When uranyl sulfate (P3₁) is calculated with r2SCAN meta-GGA, the cell volume per atom is 17 Å^3/atom. In the lab, UO2(SO4) (P21/c) shows a volume of 15.08 Å³/atom (diffraction).

We ran PET-OMAD-S (machine-learned potential) on the lead zinc telluride Pb₂ZnTe₃ (P3̄m1) and found that its cell volume per atom is 29 Å^3/atom.

When AuI₂Br (P4̄2₁m) (spin polarisation off) is calculated with r²SCAN+rVV10, the cell volume per atom is 34 Å^3/atom.

When 2H-silicon carbide (-0.8% biaxial strain parallel to (112̄0)) is calculated with DFT (PBEsol), the cell volume per atom is 10 Å^3/atom. In the lab, unstrained SiC (P63mc) shows a volume of 10.34 Å³/atom (diffraction).

We ran DFT (PBEsol) on hexagonal lithium phosphide (+0.5% biaxial strain parallel to (112̄0)) and found that its cell volume per atom is 14 Å^3/atom. Measurements on unstrained Li3P (P63/mmc) find a volume of 14.63 Å³/atom (167 K, diffraction).

We ran r2SCAN meta-GGA on cesium hexafluorophosphate (R3̄) and found that its cell volume per atom is 16 Å^3/atom.

When the chromium manganese boride Cr₂MnB₁₂ (Pnnm) is calculated with r2SCAN meta-GGA, the cell volume per atom is 7 Å^3/atom.

When antiperovskite La₃InN (Pm3̄m) is calculated with r2SCAN meta-GGA, the cell volume per atom is 27 Å^3/atom. Experimentally, it has a volume of 26.96 Å³/atom (diffraction).

When the potassium indium phosphide K₃InP₂ (Ibam) is calculated with r²SCAN+rVV10, the cell volume per atom is 31 Å^3/atom.

We ran optB88-vdW on B2 RhGa and found that its cell volume per atom is 14 Å^3/atom. In experiments on it, the volume is 13.55 Å³/atom (diffraction).

When the palladium platinum sulfide PdPtS₂ (Pmmm) is calculated with r2SCAN meta-GGA, the cell volume per atom is 19 Å^3/atom.

When ZrGe2O6 (P-31m) is calculated with r2SCAN meta-GGA, the cell volume per atom is 10 Å^3/atom.

When the hafnium molybdenum nitride HfMo₃N₄ (P6̄m2) is calculated with r2SCAN meta-GGA, the cell volume per atom is 10 Å^3/atom.

We ran r²SCAN+rVV10 on PrRhTl4Pb (P4/mmm) and found that its cell volume per atom is 26 Å^3/atom.

We ran r²SCAN+rVV10 on HfTiNCl₂ (P3m1) and found that its cell volume per atom is 16 Å^3/atom.

When rock-salt lead selenide (uniaxial [001] strain of +4.5%) is calculated with SCAN, the cell volume per atom is 30 Å^3/atom. Experimentally, unstrained PbSe (Fm-3m) has a volume of 28.71 Å³/atom (diffraction).

When Sn2ZrTiO6 (P4mm) is calculated with MACE-MPA-0 (machine-learned potential), the cell volume per atom is 15 Å^3/atom.

We ran optB86b-vdW on the bismuth gallium chloride BiGaCl₄ (Cm) and found that its cell volume per atom is 29 Å^3/atom.

When fcc aluminum is calculated with MACE-MPA-0 (machine-learned potential), the cell volume per atom is 16 Å^3/atom. Experiment gives it a volume of 16.41 Å³/atom (diffraction).

We ran DFT (PBE) on Be₂Zn intermetallic (Fd3̄m) and found that its cell volume per atom is 10 Å^3/atom.

We ran r2SCAN meta-GGA on Zr₃B₄N (R3̄m) and found that its cell volume per atom is 11 Å^3/atom.

We ran r2SCAN meta-GGA on BiTaO3S (Cmcm) and found that its cell volume per atom is 18 Å^3/atom.

When Cs₂Ag₂BrCl₅ (I4mm) (spin polarisation off) is calculated with HSEsol, the cell volume per atom is 27 Å^3/atom.

We ran r2SCAN meta-GGA on calcium diantimonide (P2₁/m) and found that its cell volume per atom is 29 Å^3/atom.